trigonal barium silicide in P-3m1, No. 164, -1.5% equibiaxial strain in (11-20) by hybrid DFT (HSE06) → theoretical band gap 0.00 eV; vs lab value: unstrained BaSi2 (Pnma): band gap = 1.24 eV (diffuse reflectance)
Sc3Pt3Al2 in P63/mcm, No. 193 by DFT (r2SCAN) → theoretical band gap 0.00 eV
Li2AgTaSeS3 in Cm, Cm order with 100% unlike pairs by hybrid DFT (HSE06) → theoretical band gap 3.15 eV
ScTi2TaO8 in I-4m2, No. 119 by DD-r2SCANH → theoretical band gap 4.93 eV
Ni15Cu4Ga in P4/mmm, No. 123 by DFT (r2SCAN) → theoretical band gap 0.00 eV
Be2SSe in I-42d, No. 122, at 8 GPa by DFT (PBEsol) → theoretical band gap 2.42 eV
PdPt3Te8 in C2/m, No. 12 by r2SCAN+rVV10 → theoretical band gap 0.00 eV
C3H14FGe2InN2O7 in P-1, No. 2 by r2SCAN+rVV10 → theoretical band gap 4.06 eV
MnFe3 in I4/mmm by DFT (r2SCAN) → theoretical band gap 0.00 eV
Na2InGaTe4 in Fmm2 by hybrid DFT (HSE06) → theoretical band gap 1.25 eV
Nb3CN in Fddd, No. 70 by DFT (r2SCAN) → theoretical band gap 0.00 eV
AgSb(SO4)2 in R-3, No. 148 by hybrid DFT (HSE06) → theoretical band gap 4.76 eV
Na3Pa2NpSe6 in C2/m, No. 12 by hybrid DFT (HSE06) → theoretical band gap 0.25 eV
Cs2AgTaTe4 in Fddd, No. 70 by r2SCAN+rVV10 → theoretical band gap 1.32 eV
Zr3Pd4In2 in P-3m1, No. 164, at 9 GPa by hybrid DFT (HSE06) → theoretical band gap 0.00 eV
WRh2Al in I4/mmm, on the lattice of TaRh2Al by HISS → theoretical band gap 0.00 eV
La2CoO5 in Pnma, No. 62 by hybrid DFT (HSE06) → theoretical band gap 0.13 eV
LN-type zinc tin trioxide by TASK → theoretical band gap 2.82 eV; vs lab value: band gap = 3.4 eV
B3N2P in Fmm2, No. 42, at 2 GPa by HSE06+D3(BJ) → theoretical band gap 0.95 eV
CdBeSeTe in P3m1 by LAK → theoretical band gap 1.16 eV
Sc4C3 in I-43d, No. 220 by hybrid DFT (HSE06) → theoretical band gap 0.97 eV
vacancy-ordered double perovskite cesium hexabromotellurate(IV), geometry: r2SCAN-rVV10 by PBEsol-1/2 → theoretical band gap 2.84 eV; vs lab value: optical gap = 2.2 eV (optical)
Al2MoF9 in P-3m1, No. 164 by hybrid DFT (HSE06) → theoretical band gap 4.60 eV
PbZnSeTe in P3m1, on the lattice of CdZnSeTe by hybrid DFT (HSE06) → theoretical band gap 0.71 eV
CaW2O6 in P1 by hybrid DFT (HSE06) → theoretical band gap 0.00 eV
GaTaO4 (gallium orthotantalate) in Pna21, No. 33 by hybrid DFT (HSE06) → theoretical band gap 4.90 eV; vs lab value: GaTaO4 (P2/c): band gap = 4.61 eV (powder, diffuse reflectance)
La3Pd3Sb4 in I-43d, No. 220 by r2SCAN+rVV10 → theoretical band gap 0.00 eV
Fr2Rh3Se4 in Fmmm, No. 69 by hybrid DFT (HSE06) → theoretical band gap 1.55 eV
ScPt2Cu in I4/mmm, No. 139 by HSE12s → theoretical band gap 0.00 eV
CuAl2Se3S in P1, No. 1 by DFT (r2SCAN) → theoretical band gap 0.00 eV
LaTi2Ir2 in Fmmm by hybrid DFT (HSE06) → theoretical band gap 0.00 eV
K2BrCl in P4/nmm, No. 129, m/n superlattice, m = 2, n = 2 by DFT (PBEsol) → theoretical band gap 4.52 eV